Simulation summary

A15 Mo3Al [Pm-3n] | PBEsol | unit-cell parameter a 4.920 Å | crystallographic density D_x 8.777 g/cm^3 | mean NN distance 2.533 Å | minimum first-shell distance around Mo 2.460 Å | longest Mo–X distance (X = first-shell neighbor) 3.013 Å; vs experiment: a = 4.95 Å (A15), density = 8.619 g/cm³ (X-ray)
CsCl-type CsI [Pm-3m] | r²SCAN+D3(BJ) | mean atomic volume 47.6 Å^3/atom; vs experiment: volume = 47.62 Å³/atom (diffraction)
monoclinic LiSi5BO12 [#4] | r2SCAN | high-frequency dielectric constant 2.13
K6Ni5Mn6O23 [P1] | r²SCAN+U | crystallographic density D_x 4.00 g/cm^3
hexagonal Zr2Be3Si [#187] | r2SCAN | mean atomic volume 14.0 Å^3/atom
Ni6MnO7 [C2/m] | r²SCAN+U | crystallographic density D_x 6.56 g/cm^3 | energy above the convex hull of competing phases 6 meV/atom
Cs2Mg2Te3 [C2/m] | HSEsol | calculated electronic band gap 2.50 eV
Na2LiGaP2 [P-4m2] | DD-RSH-CAM with spin-orbit coupling | calculated electronic band gap 1.62 eV